Calculated properties

Ti2PbC (P63/mmc) by r2SCAN meta-GGA => C$_{v}$(50 K) 18.8 J/(mol K), C$_{v}$(100 K) 42.8 J/(mol K), C$_{v}$(200 K) 70.0 J/(mol K), C$_{v}$(298 K) 82.8 J/(mol K), C$_{v}$(600 K) 94.8 J/(mol K), C$_{v}$(1000 K) 98.0 J/(mol K)
8H perovskite NaBa$_{4}$Ru$_{3}$O$_{12}$ by r2SCAN meta-GGA => C$_{v}$(50 K) 94 J/(mol K), C$_{v}$(100 K) 204 J/(mol K), C$_{v}$(200 K) 338 J/(mol K), C$_{v}$(298 K) 404 J/(mol K), C$_{v}$(600 K) 470 J/(mol K), C$_{v}$(1000 K) 488 J/(mol K)
K$_{2}$CdCr$_{2}$O$_{8}$·2H$_{2}$O (P$\bar{1}$) by r2SCAN meta-GGA => C$_{v}$(50 K) 80 J/(mol K), C$_{v}$(100 K) 163 J/(mol K), C$_{v}$(200 K) 256 J/(mol K), C$_{v}$(298 K) 310 J/(mol K), C$_{v}$(600 K) 388 J/(mol K), C$_{v}$(1000 K) 424 J/(mol K)
tantalum oxytribromide (TaOBr3) (C2/m) by r2SCAN+rVV10 => C$_{v}$(50 K) 48.0 J/(mol K), C$_{v}$(100 K) 79.5 J/(mol K), C$_{v}$(200 K) 104.5 J/(mol K), C$_{v}$(298 K) 113.5 J/(mol K), C$_{v}$(600 K) 121.0 J/(mol K), C$_{v}$(1000 K) 123.5 J/(mol K)
LiNdP4O12 (C2/c) by r2SCAN meta-GGA => C$_{v}$(50 K) 43 J/(mol K), C$_{v}$(100 K) 110 J/(mol K), C$_{v}$(200 K) 214 J/(mol K), C$_{v}$(298 K) 281 J/(mol K), C$_{v}$(600 K) 380 J/(mol K), C$_{v}$(1000 K) 419 J/(mol K)
K$_{2}$AgCaBr$_{5}$ (Cmc2$_{1}$) by r2SCAN+rVV10 => C$_{v}$(50 K) 123.3 J/(mol K), C$_{v}$(100 K) 184.5 J/(mol K), C$_{v}$(200 K) 212.4 J/(mol K), C$_{v}$(298 K) 218.7 J/(mol K), C$_{v}$(600 K) 223.2 J/(mol K), C$_{v}$(1000 K) 224.1 J/(mol K)
Co$_{2}$Al$_{5}$ (P6$_{3}$/mmc) by r2SCAN meta-GGA => C$_{v}$(50 K) 14.7 J/(mol K), C$_{v}$(100 K) 65.8 J/(mol K), C$_{v}$(200 K) 128.1 J/(mol K), C$_{v}$(298 K) 150.5 J/(mol K), C$_{v}$(600 K) 168.0 J/(mol K), C$_{v}$(1000 K) 172.2 J/(mol K)
SiO2 (Cc) by r2SCAN meta-GGA => C$_{v}$(50 K) 6.6 J/(mol K), C$_{v}$(100 K) 16.2 J/(mol K), C$_{v}$(200 K) 33.0 J/(mol K), C$_{v}$(298 K) 44.1 J/(mol K), C$_{v}$(600 K) 62.1 J/(mol K), C$_{v}$(1000 K) 69.6 J/(mol K) [measured: heat capacity = 44.43 J/(mol K) (powder, 294.9 K, low-temperature calorimetry)]
cubic spinel zinc germanate (Zn2GeO4) by r2SCAN meta-GGA => C$_{v}$(50 K) 17.5 J/(mol K), C$_{v}$(100 K) 54.6 J/(mol K), C$_{v}$(200 K) 107.1 J/(mol K), C$_{v}$(298 K) 134.4 J/(mol K), C$_{v}$(600 K) 162.4 J/(mol K), C$_{v}$(1000 K) 170.1 J/(mol K) [measured: Zn2GeO4 (R-3): heat capacity = 131.86 J/(mol K) (298.15 K)]
W$_{3}$O$_{8}$ (Pbam) by r2SCAN+U => C$_{v}$(50 K) 26 J/(mol K), C$_{v}$(100 K) 77 J/(mol K), C$_{v}$(200 K) 158 J/(mol K), C$_{v}$(298 K) 202 J/(mol K), C$_{v}$(600 K) 251 J/(mol K), C$_{v}$(1000 K) 265 J/(mol K)
Er$_{3}$Ag$_{3}$Ga$_{8}$ (Immm) by r2SCAN meta-GGA => C$_{v}$(50 K) 147 J/(mol K), C$_{v}$(100 K) 262 J/(mol K), C$_{v}$(200 K) 322 J/(mol K), C$_{v}$(298 K) 336 J/(mol K), C$_{v}$(600 K) 346 J/(mol K), C$_{v}$(1000 K) 349 J/(mol K)
calcium tartrate (CaH4C4O6) (C222$_{1}$) by r2SCAN meta-GGA => C$_{v}$(50 K) 27 J/(mol K), C$_{v}$(100 K) 70 J/(mol K), C$_{v}$(200 K) 130 J/(mol K), C$_{v}$(298 K) 172 J/(mol K), C$_{v}$(600 K) 260 J/(mol K), C$_{v}$(1000 K) 312 J/(mol K)
CuAs$_{2}$O$_{6}$ (C2/m) by r2SCAN meta-GGA => C$_{v}$(50 K) 15.3 J/(mol K), C$_{v}$(100 K) 49.5 J/(mol K), C$_{v}$(200 K) 112.5 J/(mol K), C$_{v}$(298 K) 153.9 J/(mol K), C$_{v}$(600 K) 201.6 J/(mol K), C$_{v}$(1000 K) 216.0 J/(mol K)
MgCd$_{3}$Se$_{4}$ (P$\bar{4}$3m) by r2SCAN+rVV10 => C$_{v}$(50 K) 80.8 J/(mol K), C$_{v}$(100 K) 140.0 J/(mol K), C$_{v}$(200 K) 179.2 J/(mol K), C$_{v}$(298 K) 189.6 J/(mol K), C$_{v}$(600 K) 196.8 J/(mol K), C$_{v}$(1000 K) 198.4 J/(mol K)
K$_{2}$FeF$_{5}$ (Pnma) by r2SCAN+U => C$_{v}$(50 K) 49.6 J/(mol K), C$_{v}$(100 K) 104.8 J/(mol K), C$_{v}$(200 K) 156.0 J/(mol K), C$_{v}$(298 K) 176.0 J/(mol K), C$_{v}$(600 K) 192.8 J/(mol K), C$_{v}$(1000 K) 196.8 J/(mol K)
Be$_{2}$Si$_{2}$As$_{3}$P (C2) by r2SCAN meta-GGA => C$_{v}$(50 K) 25.6 J/(mol K), C$_{v}$(100 K) 68.0 J/(mol K), C$_{v}$(200 K) 128.8 J/(mol K), C$_{v}$(298 K) 159.2 J/(mol K), C$_{v}$(600 K) 188.0 J/(mol K), C$_{v}$(1000 K) 195.2 J/(mol K)